Formula  Space group  Case  Method  Result  measured
NaBa₂O(BO₃)  C2/c, monoclinic  -  r2SCAN meta-GGA  crystallographic density Dx 4.86 g/cm3; energy relative to competing phases 59 meV/atom; E_coh 5.52 eV atom⁻¹  -
L21 YCu₂In  -  -  DFT-LDA  heat of formation -0.37 eV atom⁻¹  -
layered LiVO2  R-3m  -  r²SCAN+U  atomic volume 8.9 A^3/atom  -
V₃O₅  Cc, monoclinic  -  r²SCAN+U  computed direct gap Eg^dir 0.89 eV  V3O5 (semiconducting low-temperature phase, P2/c): optical gap 0.62 eV (single crystal, 296 K, direct-transition plot, approximate, reflectance)
CsVN₂  Cmce, orthorhombic  -  r2SCAN meta-GGA  net magnetization 0.00 Bohr magnetons per atom  -
NaBO₂  R-3m, rhombohedral  -  r2SCAN meta-GGA  crystallographic density Dx 2.06 g/cm3; E_coh 5.51 eV atom⁻¹  NaBO2 (hexagonal, R-3c): density 2.464 g/cm³
w-BN  P63mc  +3% uniaxial strain along [0001]  DFT-LDA  direction-averaged hole mass mh (harmonic mean) 0.737 m_0; energy difference ΔE with respect to the unstrained lattice 16.25 meV/atom; stress along the uniaxial loading direction (positive for tension) 29.20 GPa  -
Ti₅NbN₆  C2/m, monoclinic  -  DFT (PBEsol)  heat of formation -1.80 eV atom⁻¹  -
Co2HfSi2  I4/mmm  -  DFT (PBEsol)  unit-cell parameter a 3.689 Å; cell parameter along the c axis 9.524 Å; crystallographic density Dx 9.035 g/cm3; mean NN distance 2.342 Å  -
hcp Cd  P63/mmc  +0.75% biaxial strain in the (10-10) plane  DFT (PBEsol)  electron-phonon mass enhancement parameter λ 0.501; conduction-electron mean free path at room temperature 14.31 nm  unstrained Cd (P63/mmc): electron–phonon coupling constant 0.38 (by McMillan's formula, inverted McMillan formula from Tc and the Debye temperature)
ordered Ta₀.₅Nb₀.₅S₂  P-6m2, hexagonal  -  rev-vdW-DF2  crystallographic density Dx 5.84 g/cm3; density of states at the Fermi energy 0.87 per eV per atom  -
PdCdAs  F-43m, cubic  -  r²SCAN+rVV10  heat of formation -0.24 eV atom⁻¹  -
CuAlBr₄  P-42c, tetragonal  -  HSE06+D3  heat of formation -0.96 eV atom⁻¹  -
TaMo  P4/nmm, tetragonal  -  r2SCAN meta-GGA  atomic volume 16.7 A^3/atom  -
Ti₂CAs  R-3m, rhombohedral  -  r2SCAN meta-GGA  elastic-constant Debye temperature TD 548.6 K  -
zinc-blende Si₀.₅Ge₀.₅  -  -  PBE0  computed minimum direct energy gap 3.078 eV  -